DFT results

We ran LDA on CaI$_{2}$ (Pnma, No. 62) and found that its cell volume per atom is 37.1 Å³/atom.
When CdB5O7F3 (Cmc21) is calculated with r²SCAN, the cell volume per atom is 10.1 Å³/atom.
We ran r²SCAN+D3(BJ) on TaSnS$_{4}$ (P$\bar{6}$m2, No. 187) and found that its cell volume per atom is 21.0 Å³/atom.
When K2TeI2Br2 (Fmmm) is calculated with PET-OMAD-S (machine-learned potential), the cell volume per atom is 37.4 Å³/atom.
We ran r²SCAN on Y$_{2}$Zr$_{2}$O$_{7}$ (P2$_{1}$, No. 4) and found that its cell volume per atom is 13.2 Å³/atom.
We ran r²SCAN on Hf (P6$_{3}$/mmc, No. 194) and found that its cell volume per atom is 22.5 Å³/atom.
When InWO (R-3m) is calculated with r²SCAN, the cell volume per atom is 16.5 Å³/atom.
When InGa$_{3}$As$_{2}$Sb$_{2}$ (R3m, No. 160) is calculated with PBEsol, the cell volume per atom is 27.0 Å³/atom.
When Hg$_{2}$Al$_{3}$ (P$\bar{3}$m1, No. 164) is calculated with PBEsol, the cell volume per atom is 20.8 Å³/atom.
When Ag4CoS3 (Cc) is calculated with r²SCAN+rVV10, the cell volume per atom is 19.1 Å³/atom.
We ran PET-OMat-S (machine-learned potential) on Ta$_{3}$Nb$_{2}$VAs$_{3}$P$_{3}$ (C2, No. 5) and found that its cell volume per atom is 16.5 Å³/atom.
When Ni6ZnSn (Fm-3m) is calculated with r²SCAN, the cell volume per atom is 11.9 Å³/atom.
We ran LDA on N (P63/mmc) (at 0.5 GPa) and found that its cell volume per atom is 16.6 Å³/atom.
When Pt2ThS4 (I41/a) is calculated with r²SCAN+D4, the cell volume per atom is 20.1 Å³/atom.
When Ti$_{3}$NbAs$_{5}$ (C2/m, No. 12) is calculated with r²SCAN+rVV10, the cell volume per atom is 17.8 Å³/atom.
We ran optB86b-vdW on Co$_{2}$Zn$_{3}$ (I4/mmm, No. 139) and found that its cell volume per atom is 12.1 Å³/atom.
We ran r²SCAN on YCdTl (P-62m) (no spin) and found that its cell volume per atom is 25.2 Å³/atom.
When SiC (I-4) is calculated with r²SCAN, the cell volume per atom is 10.8 Å³/atom. Measurements on SiC (R3m) find a volume of 10.36 Å³/atom (diffraction).
We ran r²SCAN on ScHfNi$_{4}$Ga$_{2}$ (P$\bar{6}$m2, No. 187) and found that its cell volume per atom is 14.2 Å³/atom.
When NaInSe$_{2}$ (R$\bar{3}$m, No. 166) is calculated with PBEsol, the cell volume per atom is 23.8 Å³/atom. In experiments on it, the volume is 23.79 Å³/atom (diffraction).
We ran r²SCAN on MnIr$_{4}$Al$_{3}$ (I4/mmm, No. 139) and found that its cell volume per atom is 13.6 Å³/atom.
We ran r²SCAN on Ce2GdPt3Pb3 (Amm2) and found that its cell volume per atom is 23.9 Å³/atom.
When Mn$_{3}$IrC (Pm$\bar{3}$m, No. 221) is calculated with r²SCAN, the cell volume per atom is 12.0 Å³/atom.
When W$_{3}$Rh (Pm$\bar{3}$m, No. 221) is calculated with PBEsol, the cell volume per atom is 15.2 Å³/atom.